Calculated properties

Crystal; Space group; Case; Functional; Remark; Result; measured
BaSrAuGa; R3m; -; GGA-PBEsol; without LO-TO splitting; top optical phonon 164 cm-1; -
CuPSe; Pnma; -; r2SCAN + spin-orbit coupling; The undoped crystal's own electrons and holes change the coefficient by 10 μV/K or more up to 10²¹ per cm³ at 300 K, up to 10²¹ at 600 K and up to 10²¹ at 900 K, and the second set's often at heavier doping and lower temperature too. Those values, of which some even have their sign reversed, hang on the overlap, and on giving electrons and holes the same relaxation time. r2SCAN can close a real gap; "undoped Seebeck coefficient (300 K) -20 μV/K; undoped Seebeck coefficient (600 K) -20 μV/K; undoped Seebeck coefficient (900 K) -19 μV/K"; -
cubic SiGe; F-43m, #216; interstitial In diffusion, ordered zinc-blende, q=+1; r²SCAN; In r2SCAN the search met a form with two or more host atoms on other elements' sites, 1.3 eV under the path's top; migration barrier (in all three dimensions) 1.45 eV; -
triclinic Zr4N3; P-1, #2; Mo substitutional on Zr (5-fold site), 1 out of 16; WC; -; density of states within about 0.4 eV of the Fermi level 0.422 states/eV per atom; -
trigonal CoBr2; P-3m1, #164; -; r2SCAN+U+rVV10; -; "layer net moment 3 μB per formula unit; layer thickness between outermost nuclei 2.88 Å; layer strain when freed 0.0 %; layer spacing in the crystal 6.10 Å; shortest contact between layers 3.88 Å"; -
InGa3AsSb3; R3m; -; HSE; without LO-TO splitting; top optical phonon 251 cm-1; -
monoclinic RbMnPuSe3; P2_1/m, #11; -; r2SCAN+rVV10; -; "mean Bader charge (Rb) 0.82 e; mean Bader charge (Mn) 1.00 e; mean Bader charge (Pu) 1.73 e; mean Bader charge (Se) -1.18 e"; -
P-3m1 TiTe2(0001) on Pnma ZrGe(110); -; -; r2SCAN+rVV10; -; "work of separation 0.774 J/m²; shortest distance across 2.84 Å; contact potential 1.24 eV"; -
chalcopyrite ZnSnN2; I-42d; Al on Sn's site, in equilibrium with the phases into which the crystal would decompose; r2SCAN with HSE06 band edges; -; formation energy with Fermi level in mid gap 1.46 eV; -
orthorhombic Au2CdSiS4; Pmn2_1, #31; in the unit cell of Au2ZnSiS4; r²SCAN; -; "lowest optical phonon at the zone centre (negative if imaginary) 16.01 cm⁻¹; mean electronic relative permittivity 7.114; long-wavelength refractive index (mean over directions) 2.667"; -
sulvanite-type Cu3NbSe4; -; (110) face, outermost layer a half-occupied layer of Cu2Se2, subsurface CuNbSe2, from the bulk band edges; r²SCAN; -; surface electron affinity 3.32 eV; -
cubic MgTaMn4; F-43m, #216; -; r²SCAN; -; "absorption of a small sphere in water (400 to 700 nm) 13 μm²/μm³; absorption of a small sphere in water (700 to 1350 nm) 3.3 μm²/μm³"; -
trigonal RbPtO6I; P312, #149; -; vdW-DF; -; computed smallest direct gap 1.092 eV; -
cubic Ba4TiNb3O12; Im-3m, #229; -; r2SCAN+U; -; net moment 0.00 μB/atom; -
monoclinic Li7Sn3; P2_1/m, #11; -; r²SCAN; -; states at Fermi level with spin-orbit coupling 0.16 per eV per atom; -
cubic SrAu4Sb; F-43m, #216; -; r²SCAN; metallic, and in good metals electrons carry most of the heat; "electronic thermal conductivity by Wiedemann Franz at 300 K (PBEsol) 9.1 W/(m K); bulk over shear modulus 4.76; longitudinal sound speed 3.09 km/s; transverse sound speed 1.25 km/s; mean sound speed 1.42 km/s; Debye temperature 151 K; minimum lattice thermal conductivity 0.40 W/(m K)"; -
tetragonal BaPdAgSb2; I-4m2, #119; -; r2SCAN+rVV10; -; "field gradient Vzz (Ba) -0.72 ×10²¹ V/m²; field gradient's asymmetry (Ba) 0.00; quadrupole coupling size (Ba) 4.13 MHz; highest NQR line (Ba) 2.07 MHz; field gradient Vzz (Ag) -0.94 ×10²¹ V/m²; field gradient's asymmetry (Ag) 0.00"; -
rhombohedral Zr3NbFe8; R3m, #160; -; r²SCAN; metallic, and in good metals electrons carry most of the heat; "bulk over shear modulus 1.64; longitudinal sound speed 5.80 km/s; transverse sound speed 3.36 km/s; mean sound speed 3.73 km/s; Debye temperature 455 K; minimum lattice thermal conductivity 1.2 W/(m K)"; -
rhombohedral YInS2; R3m, #160; -; r2SCAN + spin-orbit coupling; -; "undoped Seebeck coefficient with scattering by density of states (600 K) 896 μV/K; undoped Seebeck coefficient with scattering by density of states (900 K) 616 μV/K"; -
monoclinic Ba3Mn2NbO9; C2/m, #12; -; r2SCAN+U shifted to the HSE06 gap; -; "computed onset above band gap 0.08 eV; onset of direct absorption at 10 per μm 1.91 eV; efficiency of an ideal solar cell 0.5 μm thick by direct absorption 25.3 %"; -
orthorhombic HfCoAl2; Cmcm, #63; -; r2SCAN, with independent particles; -; "film's extinction coefficient k at 248 nm 2.18; film's refractive index n at 248 nm 2.27"; -
BiInSe3; R3m; -; r2SCAN and r2SCAN+rVV10; -; "electronic permittivity 12.0; ionic permittivity 26.7; refractive index 3.47; birefringence 0.503; reflectance below the gap 0.305; electronic polarisability 25.5 Å³ per formula unit"; -
trigonal FeCo9Pd2; P3m1, #156; in the unit cell of FeCo9Ni2; GGA-PBEsol; -; "transverse speed of sound in a polycrystal 3.485 km/s; elastic Debye temperature 531.6 K"; -
hexagonal In2HfC; P6_3/mmc, #194; -; DFT-LDA; -; lowest optical phonon at the zone centre (negative if imaginary) 36.67 cm⁻¹; -
LuNiO3 perovskite; P2_1/c, #14; for T = 600 K; r2SCAN+U; -; "cubic forces at classical thermal displacements percent of harmonic 22; four phonon percent of heat carrying phonons scattering 13; tunnelling percent of conductivity 21"; -
monoclinic SrTeS2; C2/c, #15; holes; r2SCAN + spin-orbit coupling; The undoped crystal's own electrons and holes change the coefficient by 10 μV/K or more up to 10¹⁹ per cm³ at 900 K, and the second set's often at heavier doping and lower temperature too. Those values, of which some even have their sign reversed, hang on the gap, and on giving electrons and holes the same relaxation time. r2SCAN usually makes a gap too narrow. HSE06 gives these bands a gap of 1.45 eV; "Seebeck coefficient at 600 K (doping 1e+18 per cm³) 758 μV/K; Seebeck coefficient at 600 K (doping 1e+19 per cm³) 566 μV/K; Seebeck coefficient at 600 K (doping 1e+20 per cm³) 368 μV/K; Seebeck coefficient at 600 K (doping 1e+21 per cm³) 169 μV/K"; -
rhombohedral Mg3Sb2; R-3c, #167; -; r2SCAN+rVV10; -; "energy above hull 52 meV/atom; cohesive energy 2.65 eV/atom; density 3.87 g/cm³; formation energy with spin-orbit coupling -0.440 eV/atom"; "Mg3Sb2 (P-3m1): formation enthalpy = -240 kJ/mol (298 K, thermochemical tables); Mg3Sb2 (hexagonal, P-3m1): density = 3.99 g/cm³ (298 K)"
monoclinic Ca3RhZn3; C2/m, #12; -; r²SCAN; -; "states at the Fermi level per eV per atom of its element (Ca 3d) 0.59; states at the Fermi level per eV per atom of its element (Rh 4d) 0.43; states at the Fermi level per eV per atom of its element (Zn 3d) 0.008"; -
K2Zn2As2Br; I4/mmm; (103) surface; r²SCAN; -; work function 2.55 eV; -
D022 VPt3; I4/mmm, #139; -; GGA-PBEsol; -; net moment 0.11 μB/atom; saturation moment per atom = 0.025 μB (4.2 K, high-field magnetization to 150 kOe)
orthorhombic ZrSi3CGe3; Amm2, #38; -; PET-OMAD-S (machine-learned potential); -; lowest optical phonon at the zone centre (negative if imaginary) -75.05 cm⁻¹; -
tetragonal YC2; I4/mmm, #139; -; r²SCAN; -; "density 4.49 g/cm³; energy above competing phases 53 meV/atom; cohesive energy 6.81 eV/atom; states at Fermi level 0.25 per eV per atom"; density = 4.528 g/cm³ (CaC2 type), cohesive energy = 6.81 eV per atom (tetragonal, atomization energy from thermochemical data at 298 K)